Formula & Symmetry & System & measured & Method & Volume [Å³ per atom] \\
\hline
MgAl2Te4 & Pc & - & - & r2SCAN+rVV10 & 32 \\
Al5Pd2Hf & I4/mmm & - & - & DFT-r2SCAN & 16 \\
rhombohedral neodymium aluminum oxide & - & - & volume = 10.69 Å³/atom (diffraction) & revPBE+D3 & 11 \\
La4ScZn5 & P4/mmm & - & - & DFT-r2SCAN & 25 \\
Ba2C7N2 & P-3m1 & - & - & DFT-r2SCAN & 15 \\
zinc-blende boron monophosphide & F-43m & - & volume = 11.77 Å³/atom (diffraction) & HSE06+D3 & 11 \\
Rh4TiMg3 & R-3m & - & - & DFT-r2SCAN & 15 \\
Pd2TeSeS2 & P1 & - & - & DFT-r2SCAN & 23 \\
MoCoHg2O6 & P1 & - & - & r2SCAN+U & 17 \\
Au4Cr & I4/m & - & - & DFT-r2SCAN & 17 \\
GaAlCu2Se2Te2 & C2 & - & - & PBEsol+D3(BJ) & 23 \\
In2AsSe & P-3m1 & - & - & r2SCAN+rVV10 & 29 \\
Zn4Mg4Ca3 & Immm & - & - & DFT-r2SCAN & 24 \\
AlSeCl & Pmmn & at 2 gigapascals & - & r2SCAN+D3(BJ) & 20 \\
AlB2P2As & Imm2 & -0.5% equibiaxial strain in (100) & - & DFT-PBEsol & 15 \\
C5H4N2O2 & P2_1/m & - & volume = 10.17 Å³/atom (293 K, diffraction) & DFT (LDA) & 8 \\
zinc telluride & Pmmn & - & ZnTe (F-43m): volume = 28.08 Å³/atom (diffraction) & r2SCAN+rVV10 & 30 \\
HfTiNbPb & P4mm & - & - & DFT (LDA) & 19 \\
Cu2BaO2 & I4_1/amd & - & volume = 16.48 Å³/atom (diffraction) & r2SCAN+U & 16 \\
Bi2PbCaO8 & P2 & - & - & DFT-r2SCAN & 14 \\
LaBa2GeS5 & Cmc2_1 & - & - & r2SCAN+rVV10 & 28 \\
FeW2B2 & P4/mbm & - & - & DFT-r2SCAN & 11 \\
SnAl2ZnO5 & Pca2_1 & - & - & r2SCAN+rVV10 & 11 \\
Ir6W2SiGe3 & I4mm & - & - & DFT-PBEsol & 14 \\